Computed values

Within r²SCAN+rVV10, HfTe2 (#186) ((0001) in-plane biaxial strain of +1%) (remark: without LO-TO splitting) is found to have a highest zone-center phonon frequency of 185 cm-1.
Within r²SCAN+U, AgCoO2 (P63/mmc) (remark: without LO-TO splitting) is found to have a highest zone-center phonon frequency of 705 cm-1.
Ba3PdSn2O9 (P-3m1) was studied in r2SCAN (remark: without LO-TO splitting), where its highest zone-center phonon frequency equals 755 cm-1.
As measured, unstrained Li2O (antifluorite, Fm-3m) has a highest zone-centre phonon of 520 cm⁻¹ (powder, Raman spectroscopy). α-Li2O (+4.5% axial strain in the [001] direction) was studied in r²SCAN+D4 (remark: without LO-TO splitting), where its highest zone-center phonon frequency equals 552 cm-1.
Within r2SCAN, ordered Hg0.6Zn0.4S0.8Te0.2 (#160) (with the lattice vectors of Cd3Zn2S4Te) (remark: without LO-TO splitting) is found to have a highest zone-center phonon frequency of 332 cm-1.
Within r²SCAN+rVV10, AlPSe4 (#23) (remark: without LO-TO splitting) is found to have a highest zone-center phonon frequency of 472 cm-1.
YScO2(O2) (Cm) was studied in r2SCAN (remark: without LO-TO splitting), where its highest zone-center phonon frequency equals 921 cm-1.
grossular (Ca3Al2Si3O12) was studied in r2SCAN (remark: without LO-TO splitting), where its highest zone-center phonon frequency equals 1008 cm-1.
MgCdHg2Se4 (I-42m) (-0.8% uniaxial strain along [100]) was studied in r2SCAN (remark: without LO-TO splitting), where its highest zone-center phonon frequency equals 274 cm-1.
Cd5SnS4Te2 (#156) was studied in PBEsol (remark: without LO-TO splitting), where its highest zone-center phonon frequency equals 279 cm-1.
In2WO6 (P42/mnm) was studied in r2SCAN (remark: without LO-TO splitting), where its highest zone-center phonon frequency equals 844 cm-1.
BiN2F5 (Immm) was studied in PET-MAD-S 1.6+D3(BJ) (machine-learned potential) (remark: without LO-TO splitting), where its highest zone-center phonon frequency equals 2401 cm-1.
Within r²SCAN+rVV10, C12H6N4O2Zn (#7) (remark: without LO-TO splitting) is found to have a highest zone-center phonon frequency of 3192 cm-1.
NaGaGeBrCl5 (#1) was studied in PBEsol (remark: without LO-TO splitting), where its highest zone-center phonon frequency equals 271 cm-1.
Within HSE06, IrCuGa4 (P4/mmm) (remark: without LO-TO splitting) is found to have a highest zone-center phonon frequency of 212 cm-1.
TiTe (#109) was studied in LDA (remark: without LO-TO splitting), where its highest zone-center phonon frequency equals 267 cm-1.
Within r²SCAN+rVV10, Ba4SbAsO (Cmcm) (remark: has imaginary modes; without LO-TO splitting) is found to have a highest zone-center phonon frequency of 377 cm-1.
Within PBEsol, BaRuPb2O6 (#148) (remark: without LO-TO splitting) is found to have a highest zone-center phonon frequency of 650 cm-1.
BaMg2O3 (#71) ((100) in-plane biaxial strain of +1.6%) was studied in PBEsol (remark: without LO-TO splitting), where its highest zone-center phonon frequency equals 490 cm-1.
Within r2SCAN, CaSc2HfS6 (#146) (remark: without LO-TO splitting) is found to have a highest zone-center phonon frequency of 355 cm-1.
Within PET-OMat-S (machine-learned potential), Y2In (P63/mmc) (remark: without LO-TO splitting) is found to have a highest zone-center phonon frequency of 159 cm-1.
CuH4WNTe4 (#82) was studied in MACE-MPA-0+D3(BJ) (machine-learned potential) (remark: without LO-TO splitting), where its highest zone-center phonon frequency equals 3134 cm-1.
Within PET-OMat-S (machine-learned potential), Ti4VC4 (I4/m) (on the lattice of Ti4HfC4) (remark: without LO-TO splitting) is found to have a highest zone-center phonon frequency of 657 cm-1.
Within HSE06, ordered In0.8Al0.2P0.8As0.2 (#44) ((010) in-plane biaxial strain of +3%) (remark: without LO-TO splitting) is found to have a highest zone-center phonon frequency of 385 cm-1.
TaPd8 (#139) was studied in GFN1-xTB (tight binding) (remark: without LO-TO splitting), where its highest zone-center phonon frequency equals 194 cm-1.
Within PET-MAD-S 1.6+D3(BJ) (machine-learned potential), PN2Br5 (#1) (remark: without LO-TO splitting) is found to have a highest zone-center phonon frequency of 2427 cm-1.
Within PET-OMat-S (machine-learned potential), monoclinic NiP2 (+3% equibiaxial strain in (010), other strain components zero) (remark: without LO-TO splitting) is found to have a highest zone-center phonon frequency of 423 cm-1.
Sc2Ga2SnO8 (#12) was studied in MACE-MPA-0 (machine-learned potential) (remark: without LO-TO splitting), where its highest zone-center phonon frequency equals 680 cm-1.
Within PBEsol+U, Bi2RuO5 (#14) (remark: without LO-TO splitting) is found to have a highest zone-center phonon frequency of 683 cm-1.
ordered In0.75Al0.25P0.75Sb0.25 (#25) was studied in PET-OMat-S+D3(BJ) (machine-learned potential) (remark: without LO-TO splitting), where its highest zone-center phonon frequency equals 402 cm-1.
PtP2O7 (P21/c) was studied in r2SCAN (remark: without LO-TO splitting), where its highest zone-center phonon frequency equals 1202 cm-1.
Ti2S (P63/mmc) was studied in GFN1-xTB (tight binding) (remark: without LO-TO splitting), where its highest zone-center phonon frequency equals 315 cm-1.